Computed values

Calculations on MnAsO₄·H₂O (space group C2/c, no. 15) (at 300 kelvin) with r2SCAN+U yield a κ_L of 6.1 W/mK, an isotopically pure lattice thermal conductivity of 6.1 W/mK, a lattice thermal conductivity including grain-boundary scattering (100 nm grains) of 4.6 W/mK, a lattice contribution to the thermal diffusivity of 2.6 mm²/s, an isochoric heat capacity per unit volume of 2.37 MJ/(m³ K) and an anharmonic linewidth/frequency (heat-capacity-weighted, %) of 2.4. Calculations on Ca₆N₂Te₃ (space group R3̄c, no. 167) with r2SCAN+rVV10 yield an elastic constant C11 of 99.6 GPa, an elastic constant C12 of 30.1 GPa, an elastic constant C13 of 19.0 GPa, an elastic constant C33 of 132 GPa, an elastic constant C44 of 29.4 GPa and an elastic constant C14 of 1.7 GPa. With r2SCAN+U shifted to the HSE06 gap, we obtain for lithiophilite (LiMnPO₄) a RI at 589 nm (along a) of 1.69, a refractive index at 589 nm for light polarized along b of 1.68 and an index of refraction for c-polarized light (589 nm) of 1.69. Experiment gives LiMnPO4 (Pnma) a refractive index of 1.682 (lithiophilite, olivine type, at 589 nm, greatest principal value, natural mineral) and a refractive index of 1.673 (at 589 nm, greatest principal value). With DFT-r2SCAN, we obtain for CaCoGa₂ (space group R3̄m, no. 166) a ⟨q_Bader⟩(Ca) of 1.39 e, a ⟨q_Bader⟩(Co) of -0.66 e and a ⟨q_Bader⟩(Ga) of -0.36 e. With r2SCANh, we obtain for PbVO₂(SeO₃)F (space group Pbca, no. 61) a unit-cell edge length a of 8.143 Å, a length of lattice vector b of 12.964 Å and a cell parameter along the c axis of 9.837 Å. In the lab, PbVO2(SeO3)F (Pbca) shows a = 8.147, b = 13.026, c = 9.812 Å (293 K, diffraction, on the paper's own axes). Calculations on a (001)-oriented surface of Au₂Ga₅ (space group C2/c, no. 15) (slab thickness = 7.4 Å) with DFT-PBEsol yield a workfunction of 4.37 eV. Calculations on VPt3 (space group Pm-3m) (+3% uniaxial strain along [001], other dimensions held) with PBEsol+DMFT yield a maximum PM-phase persistent d-shell moment of 1.431 μB, a highest instantaneous on-site magnetic moment of the d electrons of 2.251 μB and a quasiparticle mass enhancement of 2.184. With DFT-r2SCAN, we obtain for SrPtGa₂ (space group Cmcm, no. 63) an elastic constant C44 of 38.8 GPa, an elastic constant C55 of 19.8 GPa and an elastic constant C66 of 33.5 GPa. With r2SCAN+rVV10 with HSE06 band edges, we obtain for Fm-3m LaMg3(111) on P21/c BaO2H2(10-1) (remark: this method failed a lab check: a barrier's change between two metals on one substrate) an electron Schottky barrier of 1.38 eV and a hole Schottky barrier of 5.10 eV. Calculations on Tl₂CdNiF₆ (space group Fm3̄m, no. 225) with r2SCAN+U yield a net magnetic moment μ of 0.00 μ_B/atom. With r2SCAN+rVV10, we obtain for Tl₂OsI₂Br₄ (space group C2/m, no. 12) a n(Tl 6s) per atom summed over filled states of 2.0, a DOS-weighted average of E − E_VBM over occupied Tl 6s states of -4.46 eV, a n(Tl 6p) per atom summed over filled states of 0.9, a n(Os 5d) per atom summed over filled states of 6.4, a DOS-weighted average of E − E_VBM over occupied Os 5d states of -3.20 eV and a n(I 5p) per atom summed over filled states of 5.1. Calculations on Sc2PdGe (space group P21/m) with DFT-r2SCAN yield a formation energy of -0.92 eV per atom. Calculations on CsCuGeF₆ (space group C2, no. 5) with DFT-r2SCAN yield an electron effective mass of 0.70 m₀. Calculations on La3Ag3Zn (space group C2/m) with DFT-r2SCAN yield a n(La 5d) per atom summed over filled states of 2.3, a centre of gravity of the occupied La 5d states with respect to the Fermi energy of -1.63 eV, a n(La 4f) per atom summed over filled states of 0.1, a centre of gravity of the occupied La 4f states with respect to the Fermi energy of -1.52 eV, a n(Ag 4d) per atom summed over filled states of 9.7 and a centre of gravity of the occupied Ag 4d states with respect to the Fermi energy of -5.22 eV. With r2SCAN+rVV10, we obtain for CrSb₂Se₄ (space group C2/m, no. 12) a layer exfoliation energy of 25.1 meV Å⁻², an exfoliation energy E_exf of 93 meV/atom, a monolayer DOS at E_F of 0.16 per eV per atom, a monolayer band overlap of 0.38 eV and a single-layer work function Φ of 3.82 eV. With diffusion Monte Carlo on cohesion (with LDA's fixed nodes), we obtain for P2ON2F2 (space group Fdd2) a DMC cohesive energy of 4.62 eV per atom. Calculations on a (101̄0)-oriented surface of ordered CdTe₀.₂Se₀.₈ (space group P3m1, no. 156) (outermost layer Cd₅Se₅, subsurface Cd₅Te₂Se₃, from the bulk band edges) with r2SCAN+rVV10 yield a CBM depth below vacuum of 4.93 eV. Calculations on V6CrRu (space group Pm-3) with DFT-r2SCAN yield a modulus of the chromium nuclear quadrupole coupling e²Qq/h of 0.527 MHz, a highest nuclear quadrupole resonance frequency of chromium of 0.265 MHz, an EFG V_zz (Ru) of 0.60 ×10²¹ V/m², a ruthenium electric field gradient (EFG) asymmetry parameter of 0.49, a modulus of the ruthenium nuclear quadrupole coupling e²Qq/h of 6.68 MHz and a highest nuclear quadrupole resonance frequency of ruthenium of 1.92 MHz. Calculations on Sr₂Ca(BO₃)₂ (space group C2/m, no. 12) (at 300 kelvin) with DFT-r2SCAN yield a κ_L of 3.0 W/mK, an isotopically pure lattice thermal conductivity of 3.1 W/mK, a lattice thermal conductivity including grain-boundary scattering (100 nm grains) of 2.4 W/mK, a lattice contribution to the thermal diffusivity of 1.3 mm²/s, an isochoric heat capacity per unit volume of 2.29 MJ/(m³ K) and an anharmonic linewidth/frequency (heat-capacity-weighted, %) of 3.1. With DFT-r2SCAN, we obtain for TaZnGaAl (space group I4̄m2, no. 119) a R at λ = 450 nm of 48 %, a R at λ = 550 nm of 42 %, a R at λ = 633 nm of 42 % and a R at λ = 650 nm of 42 %. Calculations on Pd₆PtAu (space group C2/m, no. 12) with DFT-r2SCAN yield an elastic constant C44 of 75.1 GPa, an elastic constant C55 of 49.3 GPa, an elastic constant C66 of 71.8 GPa, an elastic constant C15 of -20.1 GPa, an elastic constant C25 of -0.7 GPa and an elastic constant C35 of 19.4 GPa. With DFT-r2SCAN, we obtain for Zr2Pd3Au (space group P4mm) a lightness in the CIE L*a*b* color space of 71, a redness (a*) of -5, a CIELAB yellow-blue coordinate b* of -3 and a chroma C* of 6. With r2SCAN+U, we obtain for a (112̄)-oriented surface of double perovskite Ca₂FeSbO₆ a surface energy γ of 1.44 J/m^2. Calculations on a tetragonal SrTiN₂(001)/tetragonal Sr₂TiO₄(001) stack, coincidence cell 2 with r2SCAN+rVV10 yield a work of interfacial separation of 0.587 J/m^2, a shortest interatomic distance across the interface of 2.46 Å and an interface dipole of 0.301 eV.